[r²SCAN] Fe2Se3 in C2/m: average second-order on-site IFC of Fe atoms = 71 N/m, average second-order on-site IFC of Se atoms = 96 N/m
[HSE06] CdSiAsP in Cc, hydrogen interstitial: charge-state transition level (+/-) referenced to the VBM = 1.17 eV, charge-state transition level (+/-) under the CBM = 0.65 eV
[r²SCAN] Fe3AuN in Pm-3m: absolute value of the spin moment μS at the Fe site (SOC included) = 2.58 μ_B, net spin magnetisation including spin-orbit coupling = 8.17 μB per formula unit
[r2SCAN+rVV10 with HSE06 band edges] CsAs2Se3 in Pnma, selenium vacancy defect, 8d site (0.12, 0.51, 0.34), growth conditions most favorable to the defect (remark: further charges may be stable): formation energy at the VBM for charge state +2 = -0.30 eV, formation energy at the VBM for charge state +1 = 0.32 eV, formation energy at the VBM for charge state 0 = 1.11 eV, formation energy at the VBM for charge state -1 = 2.71 eV, formation energy at the VBM for charge state -2 = 4.30 eV
[r2SCAN+U] FeMn23O32 in P-1: hole effective mass at 23 degrees from the crystallographic a direction = 1.8 m_e, hole effective mass mh* at 4° to the [111] axis = 4.6 m_e, hole effective mass mh* at 3° to the [01−1] axis = 40 m_e
[r²SCAN] Sn2IrRhCa in P4/nmm: Re εr at 633 nm wavelength = -7.7, imaginary dielectric function ε2(633 nm) = 13
[r2SCAN+rVV10] MgH6S4O16 in P21/c: me* along b = 0.54 m_e, me* at 11° from [10−1] = 0.55 m_e, me* at 13° from [101] = 0.57 m_e
[r²SCAN] TcTaSi in P-62m: colour parameter L* = 78, CIE a* = -2, yellowness (b*) = 1, chroma C* = 3
[PBEsol] Ga3Ir7 in C2/m: lowest q = 0 optical phonon frequency ν_opt (minus sign if imaginary) = -86.31 cm-1
[HSE06] TiVO4 in C2/m: maximum spin magnetic moment on a single atom = 0.782 μ_B
[r2SCAN+U] CuBaO2 in P3121: E above hull = 86 meV atom⁻¹, mass density = 5.86 g/cm^3
[r2SCAN+U] VNbPaO6 in P-31c: hole effective mass in the ab plane = 22 m_e
[r²SCAN] ErPd2In in Fm-3m: 450 nm reflectance = 21 %, 550 nm reflectance = 54 %, 633 nm reflectance = 72 %, 650 nm reflectance = 76 %
[r²SCAN] PdP3O9 in P-1: average second-order on-site IFC of Pd atoms = 421 N/m, average second-order on-site IFC of P atoms = 972 N/m, average second-order on-site IFC of O atoms = 383 N/m
[r²SCAN] Ga3Fe3Mn2 in Pmmm: mean Bader charge on manganese atoms = 0.33 e, mean Bader charge on iron atoms = -0.02 e, mean Bader charge on gallium atoms = -0.20 e
[r2SCAN+U] Pu3MnTl4O12 in Im-3m: E above hull = 225 meV atom⁻¹, mass density = 9.70 g/cm^3
[r2SCAN+rVV10] Ni2Ac2I in P-6m2: electronic density of states at the Fermi level N(EF) = 0.78 per eV per atom
[GAM] zinc-blende ZnSe in F-43m, uniaxial [111] strain of +1.5%: computed Eg = 1.10 eV [experiment: unstrained ZnSe (F-43m): band gap 2.58 eV (298 K, direct)]
[revTPSS] tetragonal MoBaO4: formation energy from the elements = -2.51 eV/atom [experiment: formation enthalpy -373.8 kcal/mol (298 K)]
[r2SCAN+rVV10] BTe in R-3m: electron effective mass m* = 0.31 m_e
[r2SCAN+rVV10] CeTlSe2 in R-3m: electron effective mass in the ab plane = 8.1 m_e, electron effective mass me* along the c direction = 23 m_e
[N12] ordered Mg2.5Zn0.5Ga in P63/mmc: electronic density of states near the Fermi level (within about 0.4 eV) = 0.291 states/eV per atom
[r²SCAN] orthorhombic ZnGeN2 in Pna21: formation energy from the elements = -0.32 eV/atom
[HSE06] Ba5Cd2As4O2 in C2/m: computed Eg^dir = 0.82 eV, computed Eg (with SOC) = 0.76 eV
[r²SCAN] RbCr5S8 in C2/m, at 300 K: cubic anharmonicity of the forces at classical thermal amplitudes as a percentage of the harmonic term = 16, four-phonon share of heat-carrying phonon scattering in per cent = 11, Wigner coherence term as a percentage of total κL = 3
[r²SCAN] InHf3C in Cmcm: ωp = 4.06 eV, rms Fermi velocity ⟨v_F²⟩^(1/2) = 4.80 ×10⁵ m/s, bulk resistivity × electron mean free path = 15.0 ×10⁻¹⁶ Ω m², plasma frequency along the direction where it is lowest = 2.41 eV, maximum plasma energy ħω_p = 5.52 eV, ρλ product along the best axis = 8.32 ×10⁻¹⁶ Ω m²
[r²SCAN] ScSi2 in I41/amd: average Bader volume of Sc = 10.6 Å3, average Bader volume of Si = 20.0 Å3
[DD-RSH-CAM with spin-orbit coupling] CsScSe2O6 in Pnma, at the r2SCAN geometry: computed Eg = 7.83 eV [experiment: optical gap 5.2 eV (298 K, UV-vis diffuse reflectance)]
[evGW0@PBEsol] CuBS2 in I-42d: median energy of optical transitions = 6.639 eV
[SG4] La2SbTe3 in P4/nmm, neutral tellurium vacancy defect (site 3 of 3), calculated in a cell of 24 atoms (remark: doubtful): electronic density of states near the Fermi level (within about 0.4 eV) = 0.285 states/eV per atom
[r²SCAN] BiAgSF2 in Cmcm: Fröhlich α (electrons) = 3.63, electron-polaron binding energy Eb = 100 meV, mean energy of the longitudinal polar phonons = 27 meV
[r²SCAN] Nd3WO6(BO3) in P63, at 600 K: cubic anharmonicity of the forces at classical thermal amplitudes as a percentage of the harmonic term = 20, four-phonon share of heat-carrying phonon scattering in per cent = 13, Wigner coherence term as a percentage of total κL = 36